[DFT (PBE)] PdS (palladium sulfide) (P4₂/mmc, tetragonal): absolute entropy at 298.15 K = 57.38 J/(mol K); vs expt.: PdS (P42/m): standard entropy 46 J/(mol K) (298 K)
[PBEsol, harmonic] Be₂As₂O₇ (Pm, monoclinic): upper bound over lower bound of the lowest phononic bandgap from DFT-PBEsol (taken as 1 without a gap) = 1.03, ZPE (PBEsol) = 90.9 meV atom⁻¹, vibrational entropy at 298 K (PBEsol) = 150 J/(mol K)
[PET-OMAD-S (machine-learned potential)] O3-NaCoO2 (R-3m): absolute entropy at 298.15 K = 61.44 J/(mol K)
[PBEsol, harmonic] TiMoB4 (P6/mmm): upper bound over lower bound of the lowest phononic bandgap from DFT-PBEsol (taken as 1 without a gap) = 1.21, ZPE (PBEsol) = 93.9 meV atom⁻¹, vibrational entropy at 298 K (PBEsol) = 72.0 J/(mol K), isochoric heat capacity at T = 298 K from harmonic lattice dynamics (DFT-PBEsol) = 93.6 J/(mol K)
[DFT (PBE)] wurtzite BAs (P63mc): lowest Γ-point phonon frequency excluding acoustic modes (imaginary reported as negative) = 132.8 cm-1, isotropically averaged linear thermal expansion coefficient (TEC) at 300 K = 4.272 ppm/°C, linear thermal expansion coefficient perpendicular to the c axis at 300 K = 4.156 ppm/°C, c-axis coefficient of thermal expansion (CTE) at 300 K = 4.504 ppm/°C, Gruneisen gamma at 300 K = 0.820, isobaric heat capacity C_p at T = 300 K = 34.86 J/(mol K); vs expt.: BAs (F-43m): Grüneisen parameter 0.84 (300 K, from expansion and specific heat); BAs (cubic, F-43m): linear thermal expansion coefficient 3.85 10⁻⁶/K (X-ray diffraction), linear thermal expansion coefficient 4.2 10⁻⁶/K; BAs (zinc blende, F-43m): linear thermal expansion coefficient 3.85 10⁻⁶/K (298 K, temperature-dependent X-ray diffraction); BAs (zincblende, F-43m): heat capacity 31.4 J/(mol K) (300 K)
[PBEsol, quasi-harmonic to first order, at constant pressure, with the electrons' part, if any] zinc-blende beryllium sulfide (BeS) (F4̄3m, cubic): constant-pressure heat capacity at 300 K calculated with PBEsol = 36.4 J/(mol K); vs expt.: heat capacity 34 J/(mol K) (298 K)
[PBEsol, harmonic, at constant volume] Be₂PdS₃ (P4̄m2, tetragonal): isochoric heat capacity at T = 298 K from harmonic lattice dynamics (DFT-PBEsol) = 115.8 J/(mol K)
[PBEsol, harmonic, at constant volume] K₂AgAsSe₄ (I4̄2m, tetragonal), element: Ag: isochoric heat capacity at T = 298 K from harmonic lattice dynamics (DFT-PBEsol) = 192.0 J/(mol K)